First-principles data

r2SCAN+rVV10 gives TlInSnBr₄ in Cmcm, No. 63 a V/N of 38 Å3/atom.
r²SCAN gives Li₁₄P₂O₃N₆ in P3̄, No. 147 a V/N of 9 Å3/atom.
rev-vdW-DF2 predicts that PdNiInSn in F4̄3m, No. 216 has a V/N of 17 Å3/atom.
r2SCAN+rVV10 gives C₂₀H₂₂N₂O₁₀S₂Zn in C2/m, No. 12 a V/N of 10 Å3/atom.
r2SCAN+U gives Tl3MoF6 in R-3m a V/N of 19 Å3/atom.
r²SCAN gives Sr₈PtIn₂ in C2/m, No. 12 a V/N of 39 Å3/atom.
r²SCAN gives YSeF in P6̄m2, No. 187 a V/N of 18 Å3/atom. When YSeF (Pnma) is measured, the volume is 21.28 Å³/atom (diffraction).
PET-OMat-S (machine-learned potential) gives MnNiZn₆ in I4/mmm, No. 139 (P = 12 GPa) (remark: doubtful) a V/N of 12 Å3/atom.